Computed values

Crystal & Space group & System & Method & Remark & Result & lab value \\
\hline
yttrium nickel indium silicide (Y$_{4}$Ni$_{2}$InSi$_{4}$) & C2/m & - & DFT (r2SCAN) & - & volume-normalised absorption cross-section of a small spherical particle in water over 400–700 nm 14 μm²/μm³; volume-normalised absorption cross-section of a small spherical particle in water over 700–1350 nm 5.0 μm²/μm³ & - \\
ClCoLaNb$_{2}$O$_{7}$ & P4/mmm & - & PBEsol+DMFT & - & max. long-lived d moment (PM state) 2.871 Bohr magnetons; max. d-shell μ$_{inst}$ 2.902 Bohr magnetons & - \\
barium strontium lead telluride (BaSrPb$_{2}$Te$_{4}$) & P2/m & - & SOGGA & - & volume per atom 36 Å³/atom & - \\
vanadium sulfide (VS) & P$\bar{6}$m2 & - & TPSS & - & average DOS within approximately ±0.2 eV of the Fermi level 0.773 states/eV per atom; mean Fermi speed 3.438 10⁵ m/s & - \\
chalcopyrite CuGaS$_{2}$ & I$\bar{4}$2d & -1.5% biaxial strain in the (001) plane & GW (G₀W₀@HSE06) & - & calculated lowest direct band-gap energy E$_{dir}$ 2.164 eV & unstrained CuGaS2 (chalcopyrite, I-42d): band gap 2.4 eV \\
Rh2IrGa3 & P4/mmm & - & DFT (r2SCAN) & - & CIELAB lightness L* 74; a* (CIELAB colour) -1; colour coordinate b* -1; C* value in CIELAB color space 1 & - \\
thallium iron sulfide (TlFe$_{2}$S$_{3}$) & P2$_{1}$/m & - & r²SCAN and HSE06 & - & largest ω$_{LO}$ among the polar modes 408 1/cm & - \\
Hf$_{2}$Ga$_{3}$ on a SiGe (110) substrate & - & - & DFT (r2SCAN) & - & interfacial energy γ 0.82 J m⁻² & - \\
AgCuLa$_{2}$O$_{2}$S$_{2}$ & P$\bar{4}$m2 & - & DFT (r2SCAN) & - & number of 4d electrons per silver atom in filled states 9.8; normalized first moment of the occupied Ag 4d projected density of states about the VBM -4.08 eV; number of 5d electrons per lanthanum atom in filled states 1.3; normalized first moment of the occupied La 5d projected density of states about the VBM -3.52 eV; number of 4f electrons per lanthanum atom in filled states 0.2; normalized first moment of the occupied La 4f projected density of states about the VBM -2.60 eV & - \\
CdO$_{5}$Te$_{2}$ & C2/c & - & DFT-PBEsol & - & electron effective mass 0.39 mₑ & - \\
CsH$_{4}$LiN$_{2}$O$_{6}$S$_{2}$ & P$\bar{1}$ & - & DFT (r2SCAN) & - & conduction-band density-of-states effective mass 0.53 mₑ; effective density of states in the conduction band at 300 K 9.8e+18 cm⁻³; energy separation to the next conduction band 1.36 eV; hole eff. mass 9.5 mₑ; m$_{h}$* (DOS) 9.1 mₑ; N$_{V}$ (300 K) 6.9e+20 cm⁻³ & - \\
magnesium mercury selenide (MgHg$_{3}$Se$_{4}$) & P$\bar{4}$3m & (210)-oriented surface & DFT (r2SCAN) & - & surface formation energy 0.2 J m⁻² & - \\
BLaS$_{3}$ & C2/m & - & DFT (r2SCAN) & - & energy above the hull (EAH) 101 meV/atom; cohesive energy per atom 5.25 eV/atom; ρ$_{calc}$ 4.15 g/cm3 & - \\
silver indium chloride (Ag$_{2}$InCl$_{5}$) & Cm & - & r²SCAN+rVV10 & - & conduction-band density-of-states effective mass 0.44 mₑ; effective density of states in the conduction band at 300 K 7.2e+18 cm⁻³; energy separation to the next conduction band 1.04 eV; hole eff. mass 2.3 mₑ; m$_{h}$* (DOS) 3.1 mₑ; N$_{V}$ (300 K) 1.4e+20 cm⁻³ & - \\
alpha-quartz O$_{2}$Si & - & silicon–oxygen divacancy & DFT (r2SCAN) & v_O–v_Si(-2) may not be converged & (2-/-) CTL above the VBM 3.20 eV & - \\
calcium aluminum niobium oxide (CaAlNbO$_{5}$) & C2/c & - & DFT (r2SCAN) & - & formation energy from the elements -3.2 eV/atom & - \\
SeTe$_{2}$ & R3m & - & r²SCAN+rVV10 & - & square root of the per-axis mean-square displacement (MSD) of Te at 298 K 0.128 angstrom; square root of the per-axis mean-square displacement (MSD) of Se at 298 K 0.131 angstrom & - \\
strontium magnesium nickel oxide (SrMg$_{14}$NiO$_{16}$) & Pmmm & - & r²SCAN+U & - & conduction-band density-of-states effective mass 17 mₑ; effective density of states in the conduction band at 300 K 1.8e+21 cm⁻³; energy offset of the next same-spin conduction band 0.18 eV; hole eff. mass 0.77 mₑ; m$_{h}$* (DOS) 5.3 mₑ; N$_{V}$ (300 K) 3.1e+20 cm⁻³ & - \\
Al$_{2}$Co$_{2}$IrMn$_{2}$Ni & P$\bar{4}$m2 & - & DFT (r2SCAN) & - & mean imaginary dielectric constant ε₂ due to interband transitions at wavelengths of 800 to 2500 nm 22 & - \\
CaCoF6 & R-3 & - & r²SCAN+U & - & electron effective mass 11.00 mₑ & - \\
FPtSe$_{2}$ & P$\bar{1}$ & at 300 K & r²SCAN+rVV10 & - & κ$_{L}$ 4.1 W/m·K; lattice thermal conductivity without isotope scattering 4.2 W/m·K; polycrystalline lattice thermal conductivity (100 nm grain size) 2.9 W/m·K; phonon thermal diffusivity 2.0 mm²/s; volumetric specific heat at constant volume 2.02 MJ/(m³ K); heat-capacity-weighted anharmonic phonon linewidth as a percentage of frequency 1.6 & - \\
cobalt boride (Co$_{2}$B) & I4/mcm & - & MACE-MPA-0 (machine-learned potential) & - & formation energy from the elements -0.3 eV/atom & - \\
LaY$_{2}$Cu$_{4}$Ga$_{2}$ intermetallic & C2/m & - & DFT (r2SCAN) & - & principal EFG component V$_{zz}$ at the La site -8.20 ×10²¹ V/m²; La-site field-gradient asymmetry parameter 0.28; magnitude of the La quadrupole coupling constant 40.8 MHz; highest nuclear quadrupole resonance frequency of lanthanum 8.68 MHz; principal EFG component V$_{zz}$ at the Y site 2.28 ×10²¹ V/m²; Y-site field-gradient asymmetry parameter 0.78 & - \\
gallium indium arsenide (GaIn$_{3}$As$_{4}$) & P$\bar{3}$m1 & +1.5% shear strain between [1-100] and [0001] & CHGNet 0.3.0 (machine-learned potential) & - & min. optical phonon freq. at Γ (imag. as negative) -85.60 1/cm & - \\